Q: What does HSE06+D3(BJ) give for VSn2S4Se2 [Cm] (opposite spins on successive (001) layers)?
A: The magnetization M is 0.0 μB per atom.

Q: What does r²SCAN+U give for Sr3ZnCoO6 [C2/c]?
A: The mean Bader charge on strontium atoms is 1.59 e, the mean Bader charge on zinc atoms is 1.27 e, the mean Bader charge on cobalt atoms is 1.61 e and the mean Bader charge on oxygen atoms is -1.27 e.

Task: estimate the r2SCAN result for AgZn2MnSe4 [I-42m] (at 300 K).
Answer: median mean free path of heat-carrying phonons 74 nm, median speed of heat-carrying phonons 1.7 km/s and median phonon lifetime (heat-carrying modes) 31 ps

Q: What does r²SCAN+rVV10 give for C8H4IO3Re [P212121]?
A: The electron occupation of the 5d subshell per rhenium atom is 5.7, the normalized first moment of the occupied Re 5d projected density of states about the VBM is -2.25 eV, the electron occupation of the 1s subshell per hydrogen atom is 0.6, the normalized first moment of the occupied H 1s projected density of states about the VBM is -6.42 eV, the electron occupation of the 2p subshell per carbon atom is 2.6 and the normalized first moment of the occupied C 2p projected density of states about the VBM is -5.02 eV.

Task: estimate the LC-ωPBE result for alpha-TeO2 (structure relaxed at the r²SCAN level).
Answer: computed band gap E_g 9.2 eV
Measurements on it find a band gap of 3.69 eV (powder, 295 K, diffuse reflectance).

Task: estimate the r2SCAN result for VCoSi on 4H-SiC(0001).
Answer: interface energy 2.66 J/m^2

Q: What does DD-PBE0 give for BSF [P21/m]?
A: The computed direct gap E_g,dir is 5.550 eV.

Q: What does r²SCAN shifted to the HSE06 gap give for SrPmAgS3 [P21/m]?
A: The real part of the refractive index at 589 nm with the electric field 38° off the a axis is 2.51, the n(589 nm) at 51° from c is 2.55 and the refractive index along the b axis at 589 nm is 2.56.

Task: estimate the r²SCAN+rVV10 result for SrCa3Se4 [Cmmm] (at 600 K).
Answer: lattice thermal conductivity κ_L 4.7 W m⁻¹ K⁻¹, k_L (no isotope scattering) 4.7 W m⁻¹ K⁻¹, lattice thermal conductivity at a crystallite size of 100 nm 3.1 W m⁻¹ K⁻¹, lattice component of thermal diffusivity 3.1 mm²/s, volumetric heat capacity at constant volume 1.52 MJ/(m³ K) and specific-heat-weighted anharmonic phonon linewidth in percent of frequency 2.3

Q: What does r²SCAN+rVV10 shifted to the HSE06 gap give for Ge2OF2 [C2/m]?
A: The direct absorption onset at α = 1 μm⁻¹ is 4.39 eV, the computed energy difference ΔE (absorption onset minus band gap) is 0.20 eV, the direct absorption onset at α = 10 μm⁻¹ is 4.74 eV, the direct contribution to the absorption coefficient at 589 nm is 0.00 per μm and the ideal solar cell efficiency η (thickness L = 0.5 μm, direct absorption) is 0.0 %.

Q: What does r2SCAN give for C49 HfGe2 (remark: without LO-TO splitting)?
A: The highest-frequency Γ mode without LO–TO splitting is 240 cm-1.

Q: What does HSE06 + SOC give for hole transport in γ-PdCl2?
A: The maximum power factor per unit relaxation time (PF/τ) for Seebeck magnitudes ≥ 100 μV/K at 300 K is 5.5 ×10¹⁰ W/(m K² s).

Q: What does r2SCAN give for ScNiIrSi3 [I4/mmm]?
A: The shear modulus μ is 95.7 GPa, the Young's modulus of elasticity is 241 GPa, the Poisson's ratio (μ) is 0.26, the density ρ is 7.02 g cm⁻³, the B is 168 GPa and the A^U is 0.06.

Q: What does r²SCAN+rVV10 with HSE06 band edges give for a N atom occupying a Te lattice site in Y2TeSe2 [Immm] (at the chemical potential limit most favorable to the defect) (remark: further charges may be stable)?
A: The formation energy at the VBM for charge state 0 is 3.65 eV and the formation energy at the VBM for charge state -1 is 3.96 eV.

Task: estimate the r2SCAN result for Li2B4O7 [I41cd] (at a temperature of 300 K).
Answer: frequency at 50% cumulative lattice thermal conductivity for 100 nm grains 68 cm-1 and frequency at 90% cumulative lattice thermal conductivity for 100 nm grains 526 cm-1

Task: estimate the r2SCAN result for TiAlSi [Cmcm].
Answer: first-neighbor distance r(Si–Si) 2.57 angstrom, first-neighbor distance r(Al–Al) 2.61 angstrom and closest Ti–Si contact distance 2.62 angstrom

Task: estimate the r²SCAN + SOC result for C26H30Cu2N4O10 [P-1].
Answer: m_orb(Cu) for M ∥ [1 −0.58 0.37] 0.025 μB and m_orb(Cu) for M ∥ [0.46 1 −0.37] 0.026 μB

Task: estimate the r2SCAN result for Zr2Sb [I4/mmm].
Answer: plasma frequency 3.7 eV, rms Fermi velocity 0.45 ×10⁶ m/s, density of states at the Fermi level for both spins 0.59 per eV per atom, transport electron-phonon coupling constant 0.44, phonon energy at which the cumulative transport electron-phonon coupling reaches half its total 16 meV and phonon energy at 50% accumulation of the 77 K electrical resistivity 12 meV

Q: What does r2SCAN give for TiSnAs [P4/nmm]?
A: The As-site V_zz is 6.88 ×10²¹ V/m², the asymmetry parameter of the electric field gradient at As is 0.00, the magnitude of the As quadrupole coupling constant is 51.8 MHz and the highest As NQR frequency is 25.9 MHz.

Q: What does r2SCAN give for NiPt4Al5 [P4/mmm]?
A: The E_f is -0.9 eV/atom.

Q: What does HSE06 give for holes in NaSmSe2 [R-3m]?
A: The Seebeck coefficient at 900 K and a carrier concentration of 1e+18 cm⁻³ is 746 μV/K, the Seebeck coefficient at 900 K and a carrier concentration of 1e+19 cm⁻³ is 548 μV/K, the Seebeck coefficient at 900 K and a carrier concentration of 1e+20 cm⁻³ is 351 μV/K and the Seebeck coefficient at 900 K and a carrier concentration of 1e+21 cm⁻³ is 162 μV/K.

Task: estimate the r²SCAN+rVV10 result for ScSbSe3 [R3m] (remark: without LO-TO splitting).
Answer: highest-frequency Γ mode without LO–TO splitting 273 cm-1

Q: What does r²SCAN+rVV10 with HSE06 band edges give for a H-site vacancy in C8H12Br2O4 [P21/c] (4e site (0.31, 0.06, 0.48))?
A: The N_unpaired (q = +1) is 0.00, the N_unpaired (q = 0) is 1 and the N_unpaired (q = -1) is 0.00.

Task: estimate the r²SCAN+U result for Cu2NiV3(PO4)6 [P1].
Answer: elastic tensor component C24 10.6 GPa, elastic tensor component C25 -4.4 GPa, elastic tensor component C26 23.1 GPa, elastic tensor component C34 13.3 GPa, elastic tensor component C35 -19.3 GPa and elastic tensor component C36 0.2 GPa

Q: What does PBEsol give for Fe3Ni2 [R-3m] (remark: doubtful)?
A: The DOS within ~0.2 eV of E_F is 1.420 states/eV per atom, the degree of spin polarisation around E_F is -20.98 % and the largest local magnetic moment (spin contribution) is 1.285 μB.
Measurements on Fe0.6Ni0.4 (alloy, Fm-3m) find an ordered moment of 2.44 μB (polycrystal, for Fe, 298 K, disordered, neutron scattering).

Task: estimate the HSE06 result for CaMg2Rh3O8 [R3m].
Answer: computed smallest valence-to-conduction band separation at the same k-point 0.11 eV

Q: What does HSE06 give for LaYAuZn [F-43m]?
A: The C44 is 26.29 GPa, the Poisson's ratio (Hill) is 0.333, the polycrystalline P-wave velocity is 3.494 km/s, the polycrystalline transverse sound velocity is 1.748 km/s and the Θ_D (elastic) is 199.1 K.

Q: What does r2SCAN give for Ba2(O2)F2 [P21/c]?
A: The magnitude of the O quadrupole coupling constant is 18.1 MHz, the highest O NQR frequency is 5.43 MHz, the F-site V_zz is -1.83 ×10²¹ V/m² and the asymmetry parameter of the electric field gradient at F is 0.37.

Q: What does r²SCAN+rVV10 give for Au3Sn2Sb2 [C2/m]?
A: The absorption cross section per unit volume of a small sphere in water from 400 to 700 nm is 12 μm²/μm³ and the absorption cross section per unit volume of a small sphere in water from 700 to 1350 nm is 3.1 μm²/μm³.

Task: estimate the r2SCAN result for MgCdZn2Se4 [I-42m] (remark: signs depend on the cell's orientation).
Answer: nonlinear optical coefficient d14 16.2 pm/V

Task: estimate the r²SCAN with HSE06 band edges result for a Cl atom occupying an O lattice site in TiGe2O6 [C2/c] (8f lattice site located at 0.13, 0.48, 0.94) (remark: further charges may be stable).
Answer: zero-phonon line (ZPL) for hole capture at q = 0 3.91 eV, lattice reorganization energy λ (h⁺ capture, initial q = 0) 1.00 eV, mean phonon energy E_ph for capture of a hole by the 0 charge state 68 meV, classical barrier height E_b for nonradiative h⁺ capture at q = 0 2.12 eV, free-to-bound emission peak (radiative hole capture, initial q = 0) 2.91 eV and luminescence band width at 300 K for capture of a hole by the defect with charge 0 0.66 eV

Q: What does r²SCAN+U give for Ni3PoO6 [R3]?
A: The average electron effective mass is 0.40 m_0.